At the r2SCAN+rVV10 level, KSb2Cl7 (P-1) shows a formation energy of -1.35 eV per atom.

According to DFT (r2SCAN), tetragonal Ge3 Pt4 Sn1 Y2 (P-4m2) has a formation energy of -0.90 eV per atom.

At the DFT (r2SCAN) level, tetragonal Co4 Ir3 (I4/mmm) shows a formation energy of 0.05 eV per atom.

At the DFT (PBEsol) level, Ce2Co2TiGeH2 (P4mm) shows a formation energy of -0.40 eV per atom.

According to DFT (LDA), cubic ordered Cd<sub>0.5</sub>Zn<sub>0.5</sub>Rh (Fm-3m) has a formation energy of -0.16 eV per atom.

At the r2SCAN+U level, monoclinic Mn1 Nb1 O6 V1 (P2<sub>1</sub>/m) shows a formation energy of -2.56 eV per atom.

At the DFT (r2SCAN) level, cubic potassium hexachlorotantalate(IV) (Fm-3m) shows a formation energy of -1.84 eV per atom. When it is measured, the formation enthalpy is -1684 kJ/mol (powder, 298.15 K, National Bureau of Standards evaluation of thermochemical measurements).

At the r2SCAN+U level, tetragonal SrNiCmO<sub>4</sub> (I4mm) shows a formation energy of -2.58 eV per atom.